Computed values

Sc3RuCoAl4 (space group P-6) was studied in PBEsol+DMFT, where its Sommerfeld parameter γ equals 15.570 mJ/(mol K²). Ni6RhGe (space group #12) was studied in r2SCAN, where its E_above_hull equals 81 meV atom⁻¹, its crystal binding energy relative to isolated atoms equals 4.73 eV per atom, its total DOS at the Fermi energy equals 1.05 per eV per atom, its Sommerfeld parameter γ from the bare DOS at EF equals 19.84 mJ/(mol K²) and its mass density equals 9.72 g/cm3. Ca2AuZn4Si3 (space group #115) was studied in r2SCAN, where its E_above_hull equals 66 meV atom⁻¹, its crystal binding energy relative to isolated atoms equals 3.12 eV per atom, its total DOS at the Fermi energy equals 0.23 per eV per atom, its Sommerfeld parameter γ from the bare DOS at EF equals 5.4 mJ/(mol K²), its mass density equals 5.72 g/cm3 and its DFT+SOC formation energy equals -0.378 eV per atom. Within PET-OMAD-S (machine-learned potential), ZrAl2Si (space group #139) is found to have a lowest zone-center optical phonon frequency (negative if imaginary) of 124.7 cm^-1, an average linear CTE at 300 K of 9.968 ppm/K, a linear thermal expansion coefficient perpendicular to the c axis at 300 K of 5.288 ppm/K, a linear expansion coefficient α∥c at 300 K of 19.33 ppm/K, a Grüneisen parameter at 300 K of 1.414 and a Cp(300 K) of 90.76 J/(mol K). amorphous Al62B32Mg6 oxide was studied in r2SCAN+rVV10 (remark: a learned potential made the glass), where its vibrational entropy at 300 K equals 1.55 k_B per atom and its ZPE equals 103 meV atom⁻¹. Mg5Ga6 (space group #193) was studied in r2SCAN, where its E_above_hull equals 68 meV atom⁻¹, its crystal binding energy relative to isolated atoms equals 2.42 eV per atom, its total DOS at the Fermi energy equals 0.36 per eV per atom, its Sommerfeld parameter γ from the bare DOS at EF equals 9.2 mJ/(mol K²) and its mass density equals 4.22 g/cm3. When LaRh3B2 (P6/mmm) is measured, the Sommerfeld coefficient is 11.82 mJ/(mol K²) (from the heat capacity, on a polycrystal). Within r2SCAN with the coupling to phonons, LaRh3B2 (space group #191) (spin-orbit: if heavy) is found to have a r2SCAN electronic specific heat coefficient γ, including any spin-orbit correction of 12.67 mJ/(mol K²). Within r2SCAN, CoPd2Al2 (space group Cmmm) is found to have an E_above_hull of 115 meV atom⁻¹, a crystal binding energy relative to isolated atoms of 4.65 eV per atom, a total DOS at the Fermi energy of 0.26 per eV per atom, a Sommerfeld parameter γ from the bare DOS at EF of 3.05 mJ/(mol K²) and a mass density of 7.96 g/cm3. (SnO2)0.689(Ga2O3)0.111(HfO2)0.111(SiO2)0.089 glass was studied in r2SCAN+rVV10 (remark: a learned potential made the glass), where its vibrational entropy at 300 K equals 2.31 k_B per atom and its ZPE equals 72.0 meV atom⁻¹. La6CuIn2 (space group #189) was studied in r2SCAN, where its E_above_hull equals 38 meV atom⁻¹, its crystal binding energy relative to isolated atoms equals 3.92 eV per atom, its total DOS at the Fermi energy equals 0.91 per eV per atom, its Sommerfeld parameter γ from the bare DOS at EF equals 19.26 mJ/(mol K²) and its mass density equals 6.49 g/cm3. In experiments on AmOBr (P4/nmm), the formation enthalpy is -887 kJ/mol, or -3.0644 eV/atom (298 K). americium(III) oxybromide (AmOBr) (space group #129) was studied in r2SCAN+rVV10, where its E_above_hull equals 0.0 meV atom⁻¹, its crystal binding energy relative to isolated atoms equals 5.12 eV per atom, its total DOS at the Fermi energy equals 0.33 per eV per atom, its Sommerfeld parameter γ from the bare DOS at EF equals 2.37 mJ/(mol K²), its mass density equals 9.12 g/cm3 and its DFT+SOC formation energy equals -2.857 eV per atom. C9H6N12S4Zn4 (space group R3m) was studied in r2SCAN+rVV10, where its Cv (T = 50 K) equals 119 J/(mol K), its Cv (T = 100 K) equals 242 J/(mol K), its Cv (T = 200 K) equals 378 J/(mol K), its Cv (T = 298 K) equals 466 J/(mol K), its Cv (T = 600 K) equals 648 J/(mol K) and its Cv (T = 1000 K) equals 749 J/(mol K). Mo3Te4S2 (space group P3m1) was studied in r2SCAN+rVV10, where its E_above_hull equals 85 meV atom⁻¹, its crystal binding energy relative to isolated atoms equals 4.25 eV per atom, its total DOS at the Fermi energy equals 0.14 per eV per atom, its Sommerfeld parameter γ from the bare DOS at EF equals 2.88 mJ/(mol K²), its mass density equals 6.76 g/cm3 and its DFT+SOC formation energy equals -0.443 eV per atom. VW2Si3C6 (space group #156) was studied in PBEsol+DMFT, where its Sommerfeld parameter γ equals 10.49 mJ/(mol K²). Within r2SCAN, CuAuO2 (space group P63/mmc) is found to have an E_above_hull of 0.0 meV atom⁻¹, a crystal binding energy relative to isolated atoms of 3.74 eV per atom, a total DOS at the Fermi energy of 0.30 per eV per atom, a Sommerfeld parameter γ from the bare DOS at EF of 2.80 mJ/(mol K²), a mass density of 10.37 g/cm3 and a DFT+SOC formation energy of -0.495 eV per atom. Within PBEsol+DMFT, a Ru2CoNi2Al5(110) slab (space group #123) (6.2 Å thick layer) is found to have a Sommerfeld parameter γ of 19.33 mJ/(mol K²). Within r2SCAN, Ba2Ni3Al9 (space group #15) is found to have an E_above_hull of 196 meV atom⁻¹, a crystal binding energy relative to isolated atoms of 3.88 eV per atom, a total DOS at the Fermi energy of 0.25 per eV per atom, a Sommerfeld parameter γ from the bare DOS at EF of 8.4 mJ/(mol K²) and a mass density of 4.59 g/cm3. YPdCuGe2 (space group #119) was studied in r2SCAN, where its E_above_hull equals 0.0 meV atom⁻¹, its crystal binding energy relative to isolated atoms equals 4.67 eV per atom, its total DOS at the Fermi energy equals 0.32 per eV per atom, its Sommerfeld parameter γ from the bare DOS at EF equals 3.80 mJ/(mol K²) and its mass density equals 7.69 g/cm3. Within r2SCAN, harmonic, SrNbO3 (space group Pnma) is found to have a ratio of the frequencies just above and just below the lowest phonon gap in r2SCAN (1 for a gapless spectrum) of 1.17, a zero-point energy (ZPE) calculated with r2SCAN of 58.1 meV atom⁻¹ and a vib. entropy (298 K, r2SCAN) of 112.0 J/(mol K). Within r2SCAN, La10Ge3Bi3 (space group P-62m) is found to have an E_above_hull of 72 meV atom⁻¹, a crystal binding energy relative to isolated atoms of 4.49 eV per atom, a total DOS at the Fermi energy of 0.65 per eV per atom, a Sommerfeld parameter γ from the bare DOS at EF of 24.3 mJ/(mol K²), a mass density of 7.08 g/cm3 and a DFT+SOC formation energy of -0.873 eV per atom. Within r2SCAN+rVV10, Rb2Ce3S6 (space group #12) is found to have an E_above_hull of 21 meV atom⁻¹, a crystal binding energy relative to isolated atoms of 5.11 eV per atom, a total DOS at the Fermi energy of 1.26 per eV per atom, a Sommerfeld parameter γ from the bare DOS at EF of 32.6 mJ/(mol K²) and a mass density of 3.76 g/cm3. When Nb2SnC (P63/mmc) is measured, the Sommerfeld coefficient is 5.72 mJ/(mol K²) (MAX phase, low-temperature heat capacity). Nb2SnC MAX phase (space group P63/mmc) was studied in Eliashberg theory (on r2SCAN's linear response, with PBEsol's spin-orbit correction), where its r2SCAN electronic specific heat coefficient γ, including any spin-orbit correction equals 5.53 mJ/(mol K²), its Tc (anisotropic Eliashberg, r2SCAN, any SOC correction included) equals 1.3 K, its dimensionless e-ph coupling constant equals 0.47, its Tc from the isotropic Eliashberg equations using r2SCAN with any SOC correction applied equals 1.1 K, its London magnetic penetration depth of the defect-free crystal (r2SCAN plus any SOC correction) equals 44 nm and its r2SCAN superconducting coherence length in the clean limit, including any spin-orbit correction equals 551 nm. K3Pt2O6 (space group R-3) was studied in r2SCAN, where its E_above_hull equals 0.0 meV atom⁻¹, its crystal binding energy relative to isolated atoms equals 3.97 eV per atom, its total DOS at the Fermi energy equals 0.21 per eV per atom, its Sommerfeld parameter γ from the bare DOS at EF equals 5.5 mJ/(mol K²), its mass density equals 5.49 g/cm3 and its DFT+SOC formation energy equals -1.182 eV per atom. TiTe (space group P-6m2) was studied in PBEsol+DMFT, where its Sommerfeld parameter γ equals 1.572 mJ/(mol K²).